Computed values

monoclinic GeP (C2/m) / r2SCAN+rVV10 / V/N 21 A^3/atom [measured: volume = 20.75 Å³/atom (90 K, diffraction)]
wurtzite CdS (P63mc), +2% uniaxial strain along [0001] / GGA-PBEsol / V/N 25 A^3/atom [measured: unstrained CdS (P63mc): volume = 25.12 Å³/atom (diffraction)]
AlPt4Si3 (Pm) / r²SCAN / V/N 15 A^3/atom
CoFe2MnNi (Fmm2) / GGA-PBEsol / V/N 11 A^3/atom
WO(Se2O5)(SeO3) (Cc) / r2SCAN+rVV10 / V/N 14 A^3/atom
Mg2Sn2Zn (Ibam) / r²SCAN / V/N 23 A^3/atom
Fe3Mn13 (Amm2), -1.2% biaxial strain in the (100) plane / MEAM (force field) / V/N 12 A^3/atom
NaGaGe (P63/mmc) / GGA-PBEsol / V/N 23 A^3/atom
Ba2O6PdZr (Fm-3m) / LDA / V/N 13 A^3/atom
mohite (Cu2S3Sn) / GGA-PBEsol / V/N 20 A^3/atom [measured: volume = 20.06 Å³/atom (293 K, diffraction)]
IrO6RbU (Imma) / r²SCAN / V/N 17 A^3/atom
rock-salt NiO, +0.8% biaxial strain in the (001) plane / SevenNet-0 (machine-learned potential) (remark: not the ground state) / V/N 10 A^3/atom [measured: unstrained NiO (Fm-3m): volume = 9.08 Å³/atom (diffraction)]
RhSr2Zn (R3m) / LDA / V/N 29 A^3/atom
TaTi5 (P-62m) / EAM (force field) / V/N 18 A^3/atom
Ir2Nb2Sr (I4/mmm) / r2SCAN+SOC / V/N 21 A^3/atom
Al2B (P-3m1) / LDA / V/N 12 A^3/atom
rhombohedral Sb2Te3 / r2SCAN+rVV10 / V/N 33 A^3/atom [measured: volume = 31.97 Å³/atom (302 K, diffraction)]
Cu2HgSSe3Si (Cm) / WC / V/N 21 A^3/atom
Ba3Fe2O9Rh (P63mc) / r2SCAN+U / V/N 13 A^3/atom
AgGaMgSe3 (Cm) / r²SCAN / V/N 25 A^3/atom
Co3Ni2Pd2 (C2/m) / r²SCAN / V/N 12 A^3/atom
NbRuIrCo (Pmmm), +1.6% biaxial strain in the (001) plane / HSE / V/N 14 A^3/atom
KSrPO4 (Pnma) / r2SCAN+rVV10 / V/N 14 A^3/atom [measured: volume = 14.08 Å³/atom (293 K, diffraction)]
Re3TaTi (Fmm2), at 5 GPa / PET-OMat-S (machine-learned potential) / V/N 15 A^3/atom